HSE06 predicts that the (001) surface plane of triclinic Gd3BiO7 (space group P-1) (outermost layer a half layer of Bi, subsurface 2 O, from the bulk band edges) has a surface IP of 6.15 eV. r²SCAN+rVV10 predicts that monoclinic Tl3CrSb2Se6 (space group C2/m) has an average volume of thallium atoms by Bader partitioning of 29.6 Å3, an average volume of chromium atoms by Bader partitioning of 11.3 Å3, an average volume of antimony atoms by Bader partitioning of 22.0 Å3 and an average volume of selenium atoms by Bader partitioning of 28.9 Å3. rVV10 predicts that HfTiS4 (space group P-3m1) has a minimum optical phonon frequency ω_min at the Γ point (imaginary modes negative) of -74.75 cm⁻¹. r2SCAN gives triclinic FeRhSb4 (space group P-1) an orbital-resolved DOS at E_F for Fe 3d (eV⁻¹ per Fe atom) of 1.52, an orbital-resolved DOS at E_F for Rh 4d (eV⁻¹ per Rh atom) of 0.21, an orbital-resolved DOS at E_F for Sb 5s (eV⁻¹ per Sb atom) of 0.020 and an orbital-resolved DOS at E_F for Sb 5p (eV⁻¹ per Sb atom) of 0.19. r2SCAN predicts that the (010) surface plane of orthorhombic ZnGaPS (space group Pmn2_1) has a surface IP of 5.46 eV. PBEsol gives tetragonal Fe2CuAlC (space group P4/mmm) a minimum optical phonon frequency ω_min at the Γ point (imaginary modes negative) of 102.8 cm⁻¹. r²SCAN and r²SCAN+rVV10 gives BaSr5Te6 (space group C2/m) a low-frequency dielectric constant of 10.4. r2SCAN predicts that Sr2MnO3 (space group Immm) has a cell length a of 3.585 Å, a lattice parameter b of 3.883 Å, a lattice constant c of 12.68 Å, a volumetric mass density of 5.236 g/cm³, a mean nearest-neighbor separation of 2.138 Å and a mean separation ⟨d⟩ between manganese and its 4 closest neighbors of 1.948 Å. r²SCAN+rVV10 predicts that KYTeS (space group R3m) has a formation energy per atom of -1.90 eV atom⁻¹. r²SCAN+U gives MnAmTeO6 (space group C2/c) a net magnetization of 0.98 T. HSE06 predicts that interstitial Se in Cu3VSe4 (space group P-43m) has an acceptor level (-/0) below E_c of 1.02 eV. r2SCAN gives monoclinic Ra2PuO2(PO4)2 (space group C2/m) a hole effective density of states (Nv) at 300 K of 5.3e+20 cm⁻³, a spacing between the uppermost valence band and the next one of like spin of 0.10 eV and an energy separation between the spin-up and spin-down valence-band maxima of 0.15 eV. r2SCAN predicts that hexagonal SmCuSi (space group P6_3/mmc) has a volume of 19.6 Å³ per atom. Experimentally, it has a volume of 19.39 Å³/atom (diffraction). r²SCAN+rVV10 predicts that monoclinic C15H14ClN5O4 (space group C2/c) has an electron occupation of the 2p subshell per carbon atom of 2.7, a mean energy of the filled carbon 2p states measured from the valence band edge of -5.44 eV, an electron occupation of the 1s subshell per hydrogen atom of 0.6, a mean energy of the filled hydrogen 1s states measured from the valence band edge of -6.64 eV, an electron occupation of the 2p subshell per oxygen atom of 4.7 and a mean energy of the filled oxygen 2p states measured from the valence band edge of -4.21 eV. r2SCAN predicts that tetragonal ScPt2Zn (space group P4/mmm) has a d_NN(Pt–Zn) of 2.72 Å and a d_NN(Sc–Pt) of 2.79 Å. r²SCAN+rVV10 with HSE06 band edges predicts that Cd vacancy in wurtzite CdS (space group P63mc) (in the growth that favours it most) has a formation energy E_f of the defect with charge +4 for a Fermi level at the top of the valence band of 1.68 eV, a formation energy E_f of the defect with charge +3 for a Fermi level at the top of the valence band of 1.62 eV, a formation energy E_f of the defect with charge +2 for a Fermi level at the top of the valence band of 1.44 eV, a formation energy E_f of the defect with charge +1 for a Fermi level at the top of the valence band of 2.31 eV, a formation energy E_f of the defect with charge 0 for a Fermi level at the top of the valence band of 2.72 eV and a formation energy E_f of the defect with charge -1 for a Fermi level at the top of the valence band of 3.40 eV. r2SCAN gives tetragonal RbOsIrP2 (space group I-4m2) a width of the photon-energy range with hyperbolic dispersion of 0.32 eV and a mean interband ε″ (800–2500 nm) of 3.3. r2SCAN gives trigonal SrSn(SO4)2 (space group P-3) a mean Bader charge on strontium atoms of 1.73 e, a mean Bader charge on tin atoms of 1.64 e, a mean Bader charge on sulfur atoms of 4.07 e and a mean Bader charge on oxygen atoms of -1.44 e. r²SCAN+rVV10 predicts that trigonal FrRb2At3 (space group P-3m1) has a zz component of the Fr electric-field-gradient tensor in its principal axis system of -6.15 ×10²¹ V/m², an EFG asymmetry parameter η at the Fr site of 0.00, a zz component of the Rb electric-field-gradient tensor in its principal axis system of 0.46 ×10²¹ V/m², an EFG asymmetry parameter η at the Rb site of 0.00, a magnitude of the Rb quadrupole coupling constant of 1.47 MHz and a highest-frequency Rb NQR line of 0.737 MHz. M06-2X predicts that rhombohedral Ag3NO3Se (space group R3c) has a calculated smallest direct gap of 5.043 eV. r²SCAN+rVV10 predicts that KBe2NpBr8 (space group R-3) has a ΔE_hull of 63 meV per atom, an atomization energy per atom of 3.62 eV atom⁻¹, a volumetric mass density of 4.41 g/cm³ and a formation energy per atom including spin-orbit coupling of -1.477 eV atom⁻¹. r²SCAN+rVV10 gives WSe2(0001) with a NiGe(001) overlayer a d_min (film–substrate) of 2.89 Å and an interface dipole Δ of 0.28 eV. r²SCAN with HSE06 band edges predicts that praseodymium-site magnesium (MgPr) in tetragonal Pr2O2Te (praseodymium oxytelluride) (space group I4/mmm) (in the growth limit that most favours this defect) (remark: further charges may be stable) has a defect formation energy at mid-gap of 0.75 eV. r2SCAN gives Ba2Rh3IrSn4 (space group P-4m2) a 450 nm reflectance of 46 %, a 550 nm reflectance of 56 %, a 633 nm reflectance of 51 % and a 650 nm reflectance of 51 %.